First-principles data

* monoclinic ZrO2 in P21/c, Mg on Zr's site next to Sr on Zr's site: PBE0 (remark: the host may rearrange around Mg_Zr–Sr_Zr(0); the host may rearrange around Mg_Zr–Sr_Zr(-2)) (2−/0) charge transition level above the VBM 1.51 eV
* Ta4Al in I4/m: DFT (r2SCAN) volume per atom 17.8 A^3/atom
* orthorhombic zirconium(IV) nitride in Pnma: DFT (r2SCAN) modulus of rigidity (G) 96.6 GPa, Young's modulus (Y) 251 GPa, negative ratio of transverse to axial strain 0.30, density ρ 6.30 g/cm³, B 196 GPa, A^U 1.0; vs lab value: Zr3N4 (Pnma): Young's modulus = 171.5 GPa (film, mean of five paired hardness and modulus readings); Zr3N4 (cubic (c-Zr3N4), I-43d): density = 7.15 g/cm³, bulk modulus = 219 GPa
* monoclinic Sr3Pd4In2 in C2/m: DFT (r2SCAN) enthalpy of formation -0.70 eV atom⁻¹
* monoclinic YAuSe2 in C2/m: hybrid DFT (HSE06) incompressibility 50 GPa
* orthorhombic Li2Tl2GeTe4 in Fmm2: r²SCAN+rVV10 shifted to the HSE06 gap n (E ∥ a, λ = 589 nm) 4.05, n (E ∥ b, λ = 589 nm) 3.86, n_c(589 nm) 4.08
* orthorhombic W2B3 in Imm2: DFT (r2SCAN) C11 712 GPa, C12 195 GPa, C13 182 GPa, C22 598 GPa, C23 195 GPa, C33 631 GPa
* Hf4Ti2SiGe3 in Amm2, -2.4% uniaxial strain along [100]: MACE-MPA-0 (machine-learned potential) elastic strain energy 4.490 meV per atom, uniaxial stress σ (positive in tension) -3.334 GPa
* CaLaFeTiO6 in Pc: r²SCAN+U average QTAIM atomic volume of Ca 11.6 Å^3, average QTAIM atomic volume of La 17.1 Å^3, average QTAIM atomic volume of Fe 7.4 Å^3, average QTAIM atomic volume of Ti 6.7 Å^3, average QTAIM atomic volume of O 12.5 Å^3
* high-pressure clinoenstatite (magnesium metasilicate), Mg 2p3/2 core level: hybrid DFT (HSE06) binding energy E_B (E_VBM = 0) 47.17 eV
* BaP4Te2 in Pnma: DFT (r2SCAN) binding energy E_b of the Frohlich hole polaron 12 meV, electron Fröhlich polaron binding energy 11 meV
* cubic rubidium hexaiodostannate: r²SCAN+rVV10 formation energy relative to the convex hull 11 meV per atom, cohesive energy 2.54 eV atom⁻¹, density ρ 4.58 g/cm³, energy of formation including the spin-orbit interaction -0.999 eV atom⁻¹
* orthorhombic Hf3Co2Ir in Cmmm: DFT (r2SCAN) average interband ε₂ between 800 and 2500 nm 23
* cubic BaBiF7 in Pa-3, calculated at 300 K: DFT (r2SCAN) phonon frequency at 50% of cumulative κ_lat (grain size 100 nm) 32 cm⁻¹, phonon frequency at 90% of cumulative κ_lat (grain size 100 nm) 143 cm⁻¹
* tetragonal Rb2BaPa2O7 in I4/mmm: DFT (r2SCAN) rubidium 4p occupation number per atom 5.9, centre of gravity of the occupied Rb 4p states with respect to the top of the valence band -9.76 eV, barium 5p occupation number per atom 5.9, centre of gravity of the occupied Ba 5p states with respect to the top of the valence band -11.29 eV, protactinium 6d occupation number per atom 1.7, centre of gravity of the occupied Pa 6d states with respect to the top of the valence band -2.91 eV
* monoclinic Ca2GaTaO6 in C2/m: DFT (r2SCAN) incompressibility 186 GPa